TlSe-type thallium indium disulfide
functional: HSE06@PBE
theoretical smallest direct gap: 1.420 eV
measured: TlInS2 (layered, C2/c): smallest direct gap 2.58 eV (10 K, absorption and reflection spectroscopy)

hexaindium heptasulfide (#11), P_S, site 2e at 0.24 0.25 0.23, in the growth that favours it most
functional: r2SCAN with HSE06 band edges
remark: further charges may be stable
formation energy with Fermi level in mid gap: 0.59 eV

BiRb3O3 (#198)
functional: r2SCAN
remark: signs depend on the cell's orientation
second-harmonic coefficient (d14): -0.11 pm/V

PdAg3PtNb (#6), Pm order
functional: LAK
density of states within about 0.4 eV of the Fermi level: 0.603 states/eV per atom